First-principles data

1. Ti<sub>8</sub>Mo<sub>2</sub>NiPt in I4/mmm, biaxial ε<sub>∥</sub> = -1.5%, (100) plane: HSE06 average volume per atom 15.4 A^3/atom
2. antifluorite dirubidium selenide in Fm-3m: mBEEF average volume per atom 44.2 A^3/atom; vs experiment: volume = 42.97 Å³/atom (diffraction)
3. Ni4Pd15Pt in P4/mmm: r2SCAN average volume per atom 14.3 A^3/atom
4. Mg<sub>3</sub>IrAg<sub>2</sub>In<sub>3</sub> in P-62m: r2SCAN average volume per atom 19.4 A^3/atom
5. SiOF<sub>2</sub> in Pbcm: r²SCAN+rVV10 average volume per atom 13.0 A^3/atom
6. UBrCl2 in Cmcm: r²SCAN+rVV10 average volume per atom 25.6 A^3/atom
7. In<sub>3</sub>Pb in Pm-3m: WC average volume per atom 26.8 A^3/atom
8. PdSiSeS<sub>2</sub> in C2/m: r²SCAN+rVV10 average volume per atom 21.7 A^3/atom
9. CaMg<sub>2</sub>CdO<sub>4</sub> in Cmmm, biaxial ε<sub>∥</sub> = +1.5%, (001) plane: r²SCAN+D3(BJ)-ATM average volume per atom 11.8 A^3/atom
10. K<sub>2</sub>TiH<sub>5</sub> in P4/mmm: PBEsol average volume per atom 17.1 A^3/atom
11. MnGaSi in I4/mmm, biaxial ε<sub>∥</sub> = +2%, (001) plane: SevenNet-0 (machine-learned potential) average volume per atom 13.8 A^3/atom
12. Mg<sub>3</sub>SbN in P6<sub>3</sub>/mmc: r2SCAN average volume per atom 17.8 A^3/atom